Q: What does r²SCAN give for Sr$_2$RhGaN (space group No. 123)?
A: The resistivity times mean free path, ρλ (along c) is 8.532 10⁻¹⁶ Ω m².

Task: estimate the r²SCAN result for Ca$_3$Co$_4$Sn$_{13}$ (space group No. 223).
Answer: elastic constant (C11) 129 GPa, elastic constant (C12) 49.8 GPa and elastic constant (C44) 22.8 GPa

Task: estimate the r²SCAN result for CaCuPu$_2$O$_8$ (space group No. 65).
Answer: hole mass (along c) 2.2 m_e, hole mass (along b) 6.3 m_e and hole mass (along a) 47 m_e

Task: estimate the BEEF-vdW result for Mo$_2$IrNi (space group No. 47) (remark: without LO-TO splitting).
Answer: top optical phonon 233 cm⁻¹

In experiments on unstrained CdS (P63mc), the hole mass is 0.8 m_e (300 K).
Task: estimate the r²SCAN result for wurtzite cadmium monosulfide (-0.5% strain applied along the [1$\bar{1}$00] axis).
Answer: hole mass (harmonic mean over directions) 0.420 m_e, energy relative to the unstrained cell 0.130 meV/atom and uniaxial stress, positive in tension -0.237 GPa

Task: estimate the Boltzmann equation in r²SCAN+rVV10 result for Tl2BaTe2 (space group R-3m) (temperature: 300).
Answer: mean lattice thermal conductivity in r2SCAN with dispersion forces at 300 K 0.68 W/(m K), lattice thermal conductivity in its worst direction at 300 K by the Boltzmann equation in r2SCAN 0.67 W/(m K), ratio of the best direction's lattice thermal conductivity to the worst's at 300 K by the Boltzmann equation in r2SCAN 1.05, mean width of the phonons, as a share of their frequency, at 300 K by the Boltzmann equation in r2SCAN 5.40 % and share of the lattice thermal conductivity that is tunnelling between modes at 300 K by the Boltzmann equation in r2SCAN 16.00 %

Q: What does r²SCAN give for Mo$_2$Ag$_2$CoAl$_3$ (space group No. 99)?
A: The energy of formation is 0.09 eV per atom.

Task: estimate the r²SCAN+rVV10 result for Ba$_2$PtGa (space group No. 160).
Answer: exfoliation energy 31.5 meV/Å², exfoliation energy 137 meV/atom, layer states at Fermi level 0.76 per eV per atom, layer work function 2.54 eV and layer net moment 0.63 μB per formula unit

Task: estimate the r²SCAN+rVV10 result for Y$_2$Sc$_2$BiSb (space group No. 107).
Answer: sizes of spin moments (with spin-orbit coupling, Y) 0.25 μB, sizes of spin moments (with spin-orbit coupling, Sc) 0.65 μB and net spin moment (with spin-orbit coupling) 3.02 μB per formula unit

Task: estimate the r²SCAN+rVV10 with HSE06 band edges result for I on Se's site in δ-GaSe (space group P63mc) (site 2a at 0 0 0.36, in the growth that favours it most).
Answer: formation energy with Fermi level in mid gap 1.43 eV

Task: estimate the r²SCAN with spin–orbit coupling result for Fr$_2$PtSe$_2$ (space group No. 71).
Answer: r2SCAN gap with the coupling 1.16 eV

Task: estimate the r²SCAN+rVV10 result for La$_4$GePS$_2$ (space group No. 10).
Answer: states at the Fermi level 0.27 per eV per atom

Task: estimate the HSE result for Mg$_2$ZnTe$_3$ (space group No. 9).
Answer: calculated smallest direct gap 2.850 eV

Task: estimate the r²SCAN result for HfZrPd$_4$Zn$_2$ (space group No. 123).
Answer: shear modulus 28.3 GPa, Young's modulus 80.1 GPa, Poisson ratio 0.42, density 10.6 g/cm³, hydrostatic bulk modulus 160 GPa and universal anisotropy index 2.1

In experiments on BaCu2GeS4 (P3121), the band gap is 2.49 eV (UV-vis diffuse reflectance).
Q: What does GGA-PBEsol give for BaCu$_2$GeS$_4$ (space group No. 152)?
A: The calculated band gap is 1.06 eV.

Task: estimate the r²SCAN result for the (10$\bar{3}$) face of IrMoO$_6$ (space group No. 14).
Answer: surface energy 0.59 J/m²

Q: What does r²SCAN give for La$_2$RhSi (space group No. 38)?
A: The bulk modulus is 65 GPa.

Q: What does GGA-PBEsol give for Al substituting for Sn in Au7AgSn2Sb2 (space group C2/m) (1 in 8)?
A: The substitution energy is -0.22 eV.

Task: estimate the r²SCAN+rVV10 result for Bi$_4$Te$_3$(10$\bar{1}$4) (R$\bar{3}$m) covered by Cu$_3$Al(100) (Pmmn) (remark: this method failed a lab check: work of separation).
Answer: work of separation 1.32 J/m²

Q: What does SevenNet-l3i5 (machine-learned potential) give for Ag$_2$InGaO$_4$ (space group No. 10) (1/1 SL)?
A: The volume is 14.0 Å³ per atom.

Task: estimate the r²SCAN+rVV10 shifted to the HSE06 gap result for K$_4$CdAs$_2$ (space group No. 166).
Answer: refractive index at 589 nm (across c) 2.48 and refractive index at 589 nm (along c) 3.64

Task: estimate the r²SCAN result for FrTaB$_2$O$_6$ (space group No. 31).
Answer: electron density of states mass 0.82 m_e, effective density of conduction states at 300 K 1.9e+19 per cm³, distance to the next conduction band 0.27 eV, hole mass 2.6 m_e, hole density of states mass 4.9 m_e and effective density of valence states at 300 K 2.7e+20 per cm³

Task: estimate the r²SCAN+rVV10 with HSE06 band edges result for the Sr$_3$SnO(100) (Pm$\bar{3}$m)/GeAsSe(001) (Pnna) interface (remark: this method failed a lab check: a barrier's change between two metals on one substrate).
Answer: electron barrier 1.11 eV and hole barrier 1.17 eV

Task: estimate the r²SCAN with spin–orbit coupling result for holes in Lu2SiO5 (space group P21/c) (remark: The holes are so heavy that they may hop rather than move in bands, which the calculation assumes).
Answer: Seebeck coefficient at 300 K (doping 1e+18 per cm³) 734 μV/K, Seebeck coefficient at 300 K (doping 1e+19 per cm³) 536 μV/K, Seebeck coefficient at 300 K (doping 1e+20 per cm³) 337 μV/K and Seebeck coefficient at 300 K (doping 1e+21 per cm³) 137 μV/K

Task: estimate the r²SCAN result for Y3TaO7 (space group P-1).
Answer: electron mass (at 5° from c) 0.98 m_e and electron mass (at 8° from the normal to the ac plane) 2.3 m_e

Q: What does r²SCAN give for HgBeS$_2$ (space group No. 122)?
A: The largest Pockels coefficient is 11.4 pm/V, the largest n3r is 209 pm/V and the largest n3r over the permittivity along the field is 11.0 pm/V.

Q: What does r²SCAN give for the (001) face of CoSF (space group No. 10) (half a layer of F termination above half a layer of Co, half a layer of F and S)?
A: The moment within spheres of topmost atoms (Co) is 2.51 μB.

Q: What does r²SCAN give for Ti$_5$Sn$_3$P (space group No. 193)?
A: The states at Fermi level with spin-orbit coupling is 0.56 per eV per atom.

Task: estimate the r²SCAN result for rhabdophane-type neodymium(III) phosphate.
Answer: largest Pockels coefficient 0.06 pm/V, largest n3r 0.28 pm/V and largest n3r over the permittivity along the field 0.04 pm/V

Q: What does r²SCAN give for Sc$_4$In$_3$Sn (space group No. 51)?
A: The states at Fermi level with spin-orbit coupling is 0.61 per eV per atom.

Task: estimate the r²SCAN result for MgCo4Ga3 (space group R-3m).
Answer: energy of formation -0.12 eV per atom

Task: estimate the HSE12 result for SiGeC3 (space group Cm).
Answer: calculated band gap 1.80 eV